barium stannate (BaSnO3) [Pnma] | r2SCAN | volume 18.3 Å³ per atom; vs expt.: BaSnO3 (Pm-3m): volume = 13.87 Å³/atom (diffraction)
ZrSrSiO5 [C2/c] | HSE06 | electronic permittivity 3.28 | refractive index 1.81 | birefringence 0.082 | reflectance below the gap 0.083 | electronic polarisability 11.1 Å³ per formula unit